{"compound": "ZrMn₃", "space_group": "R-3m", "method": "r2SCAN meta-GGA", "bulk modulus [GPa]": 80}
{"compound": "amorphous aluminum silicon magnesium phosphorus oxide (Al₀.₄Si₀.₃Mg₀.₂₃P₀.₀₇O₁.₆₀₅)", "method": "r2SCAN+rVV10", "remark": "a learned potential made the glass; this method failed its lab check; its conductivities tend to be low", "thermal conductivity (Allen-Feldman, 300 K) [W/m·K]": 1.12, "heat diffusivity at 300 K [mm²/s]": 0.499}
{"compound": "RhTi₂S₄", "space_group": "C2/m", "method": "r2SCAN meta-GGA", "maximum ρλ over the transport axes [×10⁻¹⁶ Ω m²]": 25.0}
{"compound": "MgHf₃Zn₄", "space_group": "Pmmm", "method": "r2SCAN meta-GGA", "optical reflectivity R at 450 nm [%]": 55, "optical reflectivity R at 550 nm [%]": 55, "optical reflectivity R at 633 nm [%]": 56, "optical reflectivity R at 650 nm [%]": 56}
{"compound": "amorphous Si66Mg34 oxide", "method": "r2SCAN+rVV10", "remark": "a learned potential made the glass", "dielectric constant (electronic part)": 2.39, "static dielectric constant κ": 5.97}
{"compound": "trititanium pentoxide", "space_group": "P2/c", "method": "r2SCAN+U", "net magnetization [μB per atom]": 0.00}
{"compound": "lithium hexafluoromolybdate(IV)", "space_group": "P312", "system": "-1.5% (0001) biaxial strain, out-of-plane dimension fixed", "method": "DFT (PBEsol)", "calculated band-gap energy [eV]": 0.00}
{"compound": "TlSe-type InGaTe₂", "space_group": "I4/mcm", "method": "r2SCAN+rVV10", "percent change in lattice parameter a per 1% change in volume": 0.41, "relative change in cell parameter c (%) for a relative volume change of 1%": 0.19}
{"compound": "Hg₄SrAs₂", "space_group": "R-3m", "method": "PBEsol+D3(BJ)", "remark": "doubtful: it includes the strain energy of another functional's geometry", "formation energy per atom [eV atom⁻¹]": -0.20}
{"compound": "CdZn₃S₄", "space_group": "P-4m2", "method": "HSE12+SOC", "lowest Γ-point phonon frequency excluding acoustic modes (imaginary reported as negative) [cm-1]": 59.34}
{"compound": "Ca2YCu", "space_group": "P4mm", "method": "r2SCAN meta-GGA", "imaginary dielectric function ε_2 (interband only) at 3 eV": 3.7, "imaginary dielectric function ε_2 (interband only) at 5 eV": 4.6}
{"compound": "magnesium sulfide", "space_group": "F-43m", "method": "r2SCAN meta-GGA", "remark": "without LO-TO splitting", "highest Γ-point phonon frequency [cm-1]": 336, "experimental value": "MgS (Fm-3m): highest zone-centre phonon 240 cm⁻¹ (infrared spectroscopy)"}
{"compound": "BaLa₃(BO₃)₄", "space_group": "R32", "method": "r2SCAN meta-GGA", "remark": "has imaginary modes; without LO-TO splitting", "highest Γ-point phonon frequency [cm-1]": 1238}
{"compound": "Y4AsPSe2", "space_group": "P2/m", "method": "r2SCAN meta-GGA", "ω_p [eV]": 4.5, "rms Fermi velocity √⟨v_F²⟩ [×10⁶ m/s]": 0.73, "spin-summed density of states at the Fermi energy [per eV per atom]": 0.35, "electron–phonon coupling constant λ": 0.30, "transport electron-phonon coupling constant": 0.36, "phonon energy at which the cumulative transport electron-phonon coupling reaches half its total [meV]": 18}
{"compound": "Ba₂LaTaO₆", "space_group": "C2/m", "system": "-1% (001) biaxial strain", "method": "r2SCAN meta-GGA", "lowest Γ-point phonon frequency excluding acoustic modes (imaginary reported as negative) [cm-1]": 73.67, "⟨ε_∞⟩": 4.323, "n_∞ (orientational average)": 2.079}
{"compound": "NaSnBr3", "space_group": "Cmc21", "method": "r2SCAN+rVV10", "density-of-states mass m_d* for holes [m0]": 4.0, "effective DOS N_v (T = 300 K) [cm^-3]": 2e+20, "energy separation ΔE to the next valence band [eV]": 0.53}